crystal  symmetry  experiment  theory  formation energy from the elements [eV atom⁻¹]
BiBr$_{3}$  #12  BiBr3 (P21/c): formation enthalpy = -276 kJ/mol, or -0.715 eV/atom (298 K)  r2SCAN+rVV10  -0.81
Ni$_{2}$FeGe  #225  Ni2FeGe (alloy, Pm-3m): formation enthalpy = -103.2 kJ/mol, or -0.2674 eV/atom (high-temperature direct reaction calorimetry)  r2SCAN meta-GGA  -0.14
MgCd$_{2}$MoO$_{6}$  #146  -  r2SCAN meta-GGA  -1.93
Li$_{2}$TaVO$_{6}$  #146  -  DFT (PBE)  -2.63
Hg$_{4}$O$_{2}$BrF  #2  -  r2SCAN+rVV10  -0.66
PbLa$_{4}$I$_{5}$  #12  -  r2SCAN meta-GGA  -1.44
Bi5Se2S3I5  Cm  BiS0.6Se0.4I (alloy, Pnma): formation enthalpy = -111.6 kJ/mol (298 K, EMF of concentration cells)  r2SCAN meta-GGA  -0.47
Sc$_{2}$RuSi$_{2}$  #12  -  r2SCAN+rVV10  -0.94